Calculated properties

Formula  Symmetry  System  Theory  Remark  Result  experiment
FeGa  R-3m  (11-20) surface, ending in 2 Ga over Fe2Ga2  r²SCAN  -  outer atoms move out from slab middle (Ga) 0.10 Å  -
UGa2  P6/mmm, No. 191  -  PBEsol  doubtful: the cell's symmetry or starting geometry may have kept it from a lower structure  density of states within about 0.2 eV of the Fermi level 1.404 states/eV per atom; mean Fermi velocity 2.423 10⁵ m/s; spin polarisation near the Fermi level 25.21 %; largest spin moment on one atom 1.720 μB  ordered moment 3 μB (for U, neutron diffraction)
IrGaSn  I4/mmm  -  r²SCAN  -  bulk modulus 135 GPa  -
Rb3LaTm2S6  C2/m, No. 12  -  r²SCAN+rVV10  -  electron mass (along b) 0.54 m_e; electron mass (at 4° from the normal to the bc plane) 0.57 m_e; electron mass (at 4° from c) 0.68 m_e  -
Mn3Co4Al  I4/mmm, No. 139  -  r²SCAN  -  colour CIELAB (L*) 77; colour CIELAB (a*) -5  -
Mg5Ga2Sn2  Cmce, No. 64  -  r²SCAN  -  colour CIELAB (L*) 90; colour CIELAB (a*) 0.00; colour CIELAB (b*) 2; colour CIELAB (C*) 2  -
Heusler Ni2FeSi  -  -  r²SCAN  -  volume 11.0 Å³/atom  -
LaMnSi2  P2_1/m, No. 11  -  r²SCAN  -  plasma frequency 2.16 eV; rms Fermi velocity 2.67 ×10⁵ m/s; resistivity times mean free path 30.0 ×10⁻¹⁶ Ω m²; lowest plasma frequency 1.85 eV; highest plasma frequency 2.46 eV; resistivity times mean free path along best axis 24.6 ×10⁻¹⁶ Ω m²  -
rhombohedral CdCN2(01-12)/trigonal SrZn2P2(0001) heterojunction  -  -  r²SCAN+rVV10 with HSE06 band edges  -  valence offset (film less substrate) -1.12 eV; conduction offset (film less substrate) 1.03 eV  -
In0.0625Al0.75Ga0.1875N–AlN heterointerface, strained to AlN (0001)  -  -  HSE06 + spin-orbit coupling  this method failed a lab check: barrier for holes  hole barrier from the first layer into the second 0.436 eV  -
K2Na2OsO6  C2/m, No. 12  -  r²SCAN shifted to the HSE06 gap  -  theoretical onset above band gap 0.29 eV; onset of direct absorption at 10 per μm 3.32 eV; direct absorption at 589 nm 0.00 per μm; efficiency of an ideal solar cell 0.5 μm thick by direct absorption 6.5 %  -
BaNi6B4  P-3m1  -  r²SCAN  -  nearest neighbours (B–B) 1.72 Å; nearest neighbours (Ni–B) 2.06 Å; nearest neighbours (Ba–Ni) 3.12 Å  -
YPd6Sb4  P-6m2  Bi substituting for Sb (6-fold site), 1 in 12  LDA  doubtful: it includes the strain energy of another functional's geometry  substitution energy 0.61 eV  -
BiN2F3  P21/m  (001) surface, ending in N over N, from the bulk band edges  HSE06  -  surface ionization energy 8.49 eV  -
SbSi3N3  P6_3mc, No. 186  (10-10) surface plane  r²SCAN  -  surface semilocal ionisation energy 5.40 eV  -
YRh4Ge6  I-42m, No. 121  -  r²SCAN  -  superconducting temperature at other mu star (0.10) 2.0 K; superconducting temperature at other mu star (0.16) 0.71 K  -
HgBeSe2  I-42d, No. 122  selenium-site vacancy, optimal growth conditions for forming the defect  r²SCAN with HSE06 band edges  -  formation energy with Fermi level at valence band top (charge +2) -0.06 eV; formation energy with Fermi level at valence band top (charge 0) 1.39 eV; formation energy with Fermi level at valence band top (charge -1) 3.30 eV; formation energy with Fermi level at valence band top (charge -2) 4.96 eV  -
Dy4BIBr4  C2/m  -  r²SCAN+rVV10  -  mean Bader charge (Dy) 1.56 e; mean Bader charge (B) -2.41 e; mean Bader charge (I) -0.76 e; mean Bader charge (Br) -0.77 e  -
LaV3SiBi  Amm2, No. 38  -  r²SCAN  -  volume 20.9 Å³/atom  -
CsLi3Ba3Pt3  P4/nmm, No. 129  (001) surface plane  r²SCAN+rVV10  -  surface energy 0.08 J/m2  -
Ag2HgSiS3Te  Cm, No. 8  -  PBEsol  -  shear modulus (Hill average) 16.34 GPa; Young's modulus (Hill average) 44.10 GPa; Poisson's ratio (Hill average) 0.350; longitudinal speed of sound in a polycrystal 3.455 km/s; transverse speed of sound in a polycrystal 1.661 km/s  -
Sr3Ti2VN6  Pmmn, No. 59  -  PBEsol  -  shear modulus 43 GPa; Young's modulus 117 GPa  -
Cu3Ni  P6_3/mmc, No. 194  using the Cu3Al cell parameters  LAK  -  theoretical band gap 0.00 eV  unstrained Cu0.75Ni0.25 (alloy, Fm-3m): band gap 0 eV (metallic, no gap)
Y2BiO2  I4/mmm, No. 139  uniaxial strain ε = +2.4% along [100]  PBEsol  doubtful  energy relative to the unstrained cell 2.676 meV/atom  -